First-principles data

BrI3In2KNa (Pm, no. 6) was studied in HSE06, where its computed band gap equals 3.03 eV.

CCrK2O7P (P2_1/m, no. 11) was studied in r2SCAN+U, where its electrons per atom (filled shells, P 3p) equals 1.1, its band centre from the valence band top (filled shells, P 3p) equals -5.40 eV, its electrons per atom (filled shells, O 2p) equals 5.0 and its band centre from the valence band top (filled shells, O 2p) equals -3.18 eV.

Within r2SCAN, CaP2N4 (Cc) (remark: signs depend on the cell's orientation) is found to have a Pockels coefficient (r42) of -0.62 pm/V, a Pockels coefficient (r31) of 0.62 pm/V, a Pockels coefficient (r53) of -0.32 pm/V and a Pockels coefficient (r11) of 0.31 pm/V.

Pd4Sn (Cmmm, no. 65) was studied in r2SCAN+rVV10, where its volume equals 17.1 Å³ per atom.

SbAs3Se6 (P21/m) was studied in strained cells' stresses (r2SCAN+rVV10), where its longitudinal modulus, as AMSET was given it equals 42 GPa.

Li4Pb3Ni3Nb2O16 (Cm) was studied in r2SCAN+U, where its bulk modulus equals 118 GPa.

The (001) surface of InSnF3 (Cm) was studied in r2SCAN+rVV10, where its surface energy equals 0.15 J/m².

Mn8O10Cl3 (P1) was studied in r2SCAN+U, where its electron mass (at 14° from c) equals 3.1 m_e and its electron mass (at 16° from [011]) equals 8.0 m_e.

Within HSE06, as a correction to r2SCAN+rVV10, a (11-1)-oriented surface of As3PSi2Zn2 (C2, no. 5) is found to have a surface ionisation energy by HSE06 of 5.49 eV and a surface electron affinity by HSE06 at the most stable face of 3.77 eV.

Cl6CuNaTl (C2, no. 5) was studied in r2SCAN+rVV10, where its hole mass (at 3° from [10−1]) equals 1.4 m_e.

Within r2SCAN+U+rVV10, MoBr2Cl (Pmmn) is found to have an electron effective mass of 1.70 electron masses.

LaO3 (Cmcm, no. 63) was studied in r2SCAN and PBEsol, where its static dielectric constant equals 22.3.

V on Ge's site in Pb3GeO5 (P21) (in the growth that favours it most) was studied in r2SCAN with HSE06 band edges (remark: further charges may be stable), where its formation energy with Fermi level in mid gap equals -0.33 eV.

Within r2SCAN, tetragonal O4TaY (I4_1/a, no. 88) is found to have an electron density of states mass of 8.3 m_e, an effective density of conduction states at 300 K of 6e+20 per cm³, a distance to the next conduction band of 0.00 eV, a hole mass of 2.8 m_e, a hole density of states mass of 5.4 m_e and an effective density of valence states at 300 K of 3.1e+20 per cm³.

monoclinic Ni3Ta was studied in rev-vdW-DF2, where its volume equals 12.2 Å³ per atom. In the lab, Ni3Ta (Pmmn) shows a volume of 12.34 Å³/atom (diffraction).

Within r2SCAN+rVV10, RbKAuBi (P21/m) is found to have a formation energy of -0.49 eV per atom.

MoSSe9Ta4 (R3m, no. 160) was studied in r2SCAN+rVV10, where its bulk modulus equals 49 GPa.

Within HSE06, rock salt PTm is found to have a undoped Seebeck coefficient (300 K) of -6 μV/K, a undoped Seebeck coefficient (600 K) of -11 μV/K and a undoped Seebeck coefficient (900 K) of -15 μV/K.

As5In6P (C222, no. 21) (under biaxial strain of +1% in the (100) plane) was studied in PBEsol, where its energy relative to the unstrained cell equals 1.023 meV/atom and its mean in-plane stress, positive in tension equals 0.722 GPa.

an AlGaAs2(112) (P-4m2) [zincblende (110)]/SrNb2O6(010) (P2_1/c) stack was studied in r2SCAN+rVV10 with HSE06 band edges, where its valence offset (film less substrate) equals 3.58 eV and its conduction offset (film less substrate) equals 0.820 eV.

Within r2SCAN+rVV10, Bi2MnTe4 (R-3m, no. 166) is found to have a sizes of spin moments (with spin-orbit coupling, Mn) of 4.46 μB.

Nb4Ta5W (P4/mmm, no. 123) was studied in r2SCAN, where its volume equals 17.8 Å³ per atom.

Y9In3N2 (P-3m1) was studied in PBEsol, where its density of states within about 0.4 eV of the Fermi level equals 0.668 states/eV per atom.

Al4Ba2GaGe3 (P-4m2, no. 115) was studied in r2SCAN, where its states at the Fermi level per eV per atom of its element (Ba 5d) equals 0.32, its states at the Fermi level per eV per atom of its element (Ga 4s) equals 0.076, its states at the Fermi level per eV per atom of its element (Ga 4p) equals 0.28, its states at the Fermi level per eV per atom of its element (Al 3p) equals 0.24, its states at the Fermi level per eV per atom of its element (Ge 4s) equals 0.061 and its states at the Fermi level per eV per atom of its element (Ge 4p) equals 0.15.

Within r2SCAN, AlBaCaO6Ru (F-43m, no. 216) (remark: not the ground state) is found to have a volume of 11.6 Å³ per atom.

Within r2SCAN, a (121)-oriented surface of BaMn4O8 (I4/m, no. 87) (outermost layer 3 O, subsurface Mn) is found to have a surface energy of 0.66 J/m².

O4SSr (I4_1/amd, no. 141) was studied in r2SCAN, where its lowest optical phonon at the zone centre (negative if imaginary) equals 82.55 cm⁻¹, its mean lattice thermal conductivity at 300 K equals 6.501 W/(m K), its lattice thermal conductivity across the c axis at 300 K equals 4.890 W/(m K), its lattice thermal conductivity along the c axis at 300 K equals 9.724 W/(m K) and its mean lattice thermal conductivity at 300 K with a single isotope of each element equals 6.602 W/(m K). Experimentally, O4SSr (celestite, Pnma) has a thermal conductivity of 1.88 W/(m K) (single crystal, 273 K, crystal orientation unknown).

NiTiZn5 (P4/mmm, no. 123) (under biaxial strain of +0.8% in the (001) plane) was studied in r2SCAN, where its volume equals 14.6 Å³ per atom.

Ba3La2Ge2Se4 (R3m) was studied in r2SCAN+rVV10, where its formation energy equals -1.88 eV per atom.

Within PBEsol, GaVO4 (Fd-3m) is found to have a computed band gap of 3.07 eV.

Within r2SCAN+rVV10, amorphous Te-Se-Ge-Sb (24 at.% Se, 22 at.% Ge and 5 at.% Sb, balance Te) (remark: a learned potential made the glass) is found to have a harmonic heat capacity (500 K) of 0.238 J/(g K) and a harmonic heat capacity (600 K) of 0.239 J/(g K).

Within r2SCAN+rVV10 shifted to the HSE06 gap, C5H16ClN2O4PPd (P-1) is found to have a refractive index at long wavelengths of 1.65, an electronic permittivity of 2.73, a refractive index at 589 nm of 1.67, a birefringence at long wavelengths of 0.087, a birefringence at 589 nm of 0.098 and a Abbe number of 44.